Ba4MgIn in P4/mmm / GGA-PBEsol / shear modulus (Hill average) 9.63 GPa / Young's modulus (Hill average) 23.61 GPa / elastic constant C11 27.27 GPa / elastic constant C12 9.99 GPa / elastic constant C13 10.25 GPa / elastic constant C33 17.01 GPa
FeGeOSe in Pca21 / r2SCAN+rVV10 / energy above hull 224 meV/atom / cohesive energy 4.31 eV/atom / density 5.09 g/cm³
ZnInGa6 in P4/mmm / r²SCAN / unscreened plasma energy of free electrons 10.34 eV / least unscreened plasma energy over polarisations 9.91 eV / lowest plasmon 13.19 eV / plasmonic quality −ε1/ε2 at 633 nm 3.1 / sunlight absorbed by an opaque piece 8 % / daylight through a 10 nm film 9 %
CoPt in P4/nmm, (001) surface, 14.4 Å film / MS1 / density of states within about 0.2 eV of the Fermi level 0.958 states/eV per atom / spin polarisation near the Fermi level -59.81 % / largest spin moment on one atom 2.086 μB
Ca4P6N12S in I-43m / r²SCAN / mean longitudinal polar phonon 61 meV
CaAl2Se4 in Cccm / an estimate of Ce³⁺'s light (r2SCAN+U ΔSCF and a learned potential's force constants, scaled to measurement) / estimated energy of Ce³⁺'s 5d-4f emission 2.95 eV
magnesium acetylide in P42/mnm, (110)-plane biaxial strain: -0.75% / vdW-DF-C09 / mean electron effective mass 0.42 electron masses
HgCd3Se4 in P-43m, Se-on-Hg antisite / r2SCAN+rVV10 with HSE06 band edges / transition level above valence band (+2/+1) 0.16 eV / transition level below conduction band (+2/+1) 0.91 eV / transition level above valence band (+1/0) 0.38 eV / transition level below conduction band (+1/0) 0.68 eV
As2Se3(010) (P21/c) deposited on MgGeAs2(001) (I-42d) / r2SCAN+rVV10 / work of separation 0.65 J/m² / shortest distance across 2.40 Å / interface dipole 0.32 eV
tetrafluorosilane in I-43m / r2SCAN+D3(BJ) / density 2.332 g/cm³ / mean distance to the nearest neighbour 1.561 Å / shortest distance from Si to its first shell of neighbours 1.561 Å / longest distance from Si to its first shell of neighbours 1.561 Å [experiment: density = 2.12 g/cm³ (cubic)]
Cs4TlI5 in I4 / r2SCAN+SOC / volume 56.0 Å³ per atom
Ti8SiC3 in R-3m, (10-10)-plane biaxial strain: -1.2% / GGA-PBEsol / density of states within about 0.4 eV of the Fermi level 0.689 states/eV per atom / energy relative to the unstrained cell 3.069 meV/atom / mean in-plane stress, positive in tension -2.604 GPa
TiNiRhIn in I-4m2 / r²SCAN / plasma frequency 1.91 eV / rms Fermi velocity 2.57 ×10⁵ m/s / resistivity times mean free path 38.0 ×10⁻¹⁶ Ω m² / lowest plasma frequency 1.56 eV / highest plasma frequency 2.46 eV / resistivity times mean free path along best axis 24.7 ×10⁻¹⁶ Ω m²
Pb2Hg2ZnSe5 in I-4m2 / TASK / computed band gap 1.29 eV
TiV4 in Fmmm, with the lattice vectors of TiNb4 / GGA-PBEsol / net magnetic moment 0.14 μB per atom
Rb4PdAs2S8 in P-1 / HSE / computed band gap 2.84 eV
Pb5Ge3O11 in P3 / revPBE / formation energy -1.31 eV per atom
MgGe(BO3)2 in R-3 / r²SCAN / density 4.10 g/cm³ / energy above competing phases -3 meV/atom / cohesive energy 5.98 eV/atom
PbSe(100) (Fm-3m) deposited on KAlF4(001) (P4/mbm) / r2SCAN+rVV10 / work of separation 0.176 J/m² / shortest distance across 3.38 Å / interface dipole 0.599 eV
amorphous Al60Sc21Si14Hf5 oxynitride with 31% N / r2SCAN with HSE06's shift (remark: a learned potential made the glass) / computed Tauc gap 4.499 eV / refractive index at 633 nm 1.935
VW4Mo2 in P-1 / r²SCAN / absorption of a small sphere in water (400 to 700 nm) 10 μm²/μm³ / absorption of a small sphere in water (700 to 1350 nm) 4.2 μm²/μm³
V2MnRu5 in I4/mmm / r²SCAN / volume 13.4 Å³ per atom
Ca2Al5F19 in P21/m / r²SCAN / formation energy -3.93 eV per atom
TlBSe2S in Cc / HSE / computed band gap 1.73 eV
elpasolite Rb2KGaF6 / HSE / computed band gap 8.46 eV
Co8Ni3 in C2/m / r²SCAN / elastic constant (C44) 150 GPa / elastic constant (C55) 85.1 GPa / elastic constant (C66) 158 GPa / elastic constant (C15) -56.9 GPa / elastic constant (C25) 6.7 GPa / elastic constant (C35) 56.1 GPa
α-ThSi2-type lanthanum digermanide in I41/amd, neutral missing Ge atom, Ge-rich / r²SCAN / formation energy 0.16 eV
SbSe2 in C2/m, C2/m symmetry prior to optimization / PET-MAD-S 1.6 (machine-learned potential) (remark: doubtful: it includes the strain energy of another functional's geometry) / formation energy -0.22 eV per atom
BWO in Aea2 / HSE / volume 14.1 Å³ per atom [experiment: Bi2WO6 (Pca21): volume = 13.55 Å³/atom (diffraction)]
(010)-oriented Ba2VO4 surface in P21/c, top layer a half-occupied layer of Ba2O2, then Ba, from the bulk band edges / r2SCAN+U (remark: The ionisation energy lies outside the usual range, so it may be wrong) / surface ionization energy 1.40 eV
CaRhAlSi2 in I-4m2 / r²SCAN / computed band gap 0.00 eV
K3ScSb2O6 in P-3m1 / r²SCAN / electron density of states mass 1.2 m_e / effective density of conduction states at 300 K 3.4e+19 per cm³ / distance to the next conduction band 0.93 eV / hole mass 1.2 m_e / hole density of states mass 1.2 m_e / effective density of valence states at 300 K 3.2e+19 per cm³